{"formula": "CaPdO₃ (calcium palladium oxide)", "sg": "R-3, No. 148", "xc": "r²SCAN+rVV10", "volume [Å³/atom]": 12}
{"formula": "PdSnF8", "sg": "P-1", "case": "no spin", "xc": "r2SCAN", "volume [Å³/atom]": 13}
{"formula": "KBr (potassium bromide)", "sg": "Pm-3m, No. 221", "xc": "LAK", "volume [Å³/atom]": 31, "observed": "KBr (Fm-3m): volume 35.69 Å³/atom (diffraction)"}
{"formula": "LiFePt₂ intermetallic", "sg": "Cmmm, No. 65", "xc": "r2SCAN", "volume [Å³/atom]": 13}
{"formula": "CaBiO₂Cl", "sg": "P2₁/m, No. 11", "xc": "r2SCAN", "volume [Å³/atom]": 20}
{"formula": "2H-silicon", "xc": "PBE", "volume [Å³/atom]": 20, "observed": "Si (Fd-3m): volume 20.02 Å³/atom (300 K, diffraction)"}
{"formula": "BaAgCuS2", "sg": "P3m1", "xc": "r2SCAN", "volume [Å³/atom]": 22}
{"formula": "antifluorite Li2Se", "sg": "Fm-3m", "case": "+2% uniaxial strain along [111]", "xc": "PBE", "volume [Å³/atom]": 18, "observed": "unstrained Li2Se (Fm-3m): volume 18.05 Å³/atom (diffraction)"}
{"formula": "MoVC₂ (molybdenum vanadium carbide)", "sg": "R-3m, No. 166", "xc": "PBEsol", "volume [Å³/atom]": 9}
{"formula": "Be₂Si (beryllium silicide)", "sg": "Fm-3m, No. 225", "xc": "r2SCAN", "volume [Å³/atom]": 12}
{"formula": "LiZnP", "sg": "F-43m", "xc": "PET-MAD-S 1.6+D3(BJ) (machine-learned potential)", "volume [Å³/atom]": 15, "observed": "volume 16.08 Å³/atom (diffraction)"}
{"formula": "Na₂CN₂ (disodium cyanamide)", "sg": "C2/m, No. 12", "xc": "r²SCAN+rVV10", "volume [Å³/atom]": 13}
{"formula": "Ba₂RuTaO₆ (barium ruthenium tantalum oxide)", "sg": "Fm-3m, No. 225", "xc": "LDA", "volume [Å³/atom]": 13}
{"formula": "NaTa₃O₆ (sodium tantalum oxide)", "sg": "Immm, No. 71", "xc": "r2SCAN", "volume [Å³/atom]": 12}
{"formula": "B1 lithium chloride", "xc": "PBE+D3", "volume [Å³/atom]": 17, "observed": "volume 17.00 Å³/atom (diffraction)"}
{"formula": "spinel magnesium orthosilicate", "case": "+0.8% uniaxial strain along [001]", "xc": "rigid-ion Morse (force field)", "volume [Å³/atom]": 10, "observed": "unstrained Mg2SiO4 (Fd-3m): volume 9.36 Å³/atom (diffraction)"}
{"formula": "ScP₂ (scandium phosphide)", "sg": "P6/mmm, No. 191", "xc": "PET-MAD-S 1.6 (machine-learned potential)", "volume [Å³/atom]": 16}
{"formula": "LiBaAs (lithium barium arsenide)", "sg": "P-6m2, No. 187", "xc": "LDA", "volume [Å³/atom]": 26}
{"formula": "LiBaF₃ (lithium barium fluoride)", "sg": "Pm-3m, No. 221", "xc": "HSE06", "volume [Å³/atom]": 13}
{"formula": "SrYS2", "sg": "R-3m", "xc": "r2SCAN", "volume [Å³/atom]": 24}
{"formula": "YTiN₂ (yttrium titanium nitride)", "sg": "P4/mmm, No. 123", "xc": "PBE", "volume [Å³/atom]": 12}
{"formula": "CaY₂HfO₆ (calcium yttrium hafnium oxide)", "sg": "R3, No. 146", "xc": "HSE06", "volume [Å³/atom]": 14}
{"formula": "delafossite LaCuO2", "sg": "R-3m", "xc": "PBEsol", "volume [Å³/atom]": 18, "observed": "volume 18.10 Å³/atom (diffraction)"}
{"formula": "cubic antiperovskite potassium auride oxide", "case": "-1% biaxial strain in the (001) plane", "xc": "PBEsol+D3", "volume [Å³/atom]": 27, "observed": "unstrained K3AuO (Pm-3m): volume 28.78 Å³/atom (diffraction)"}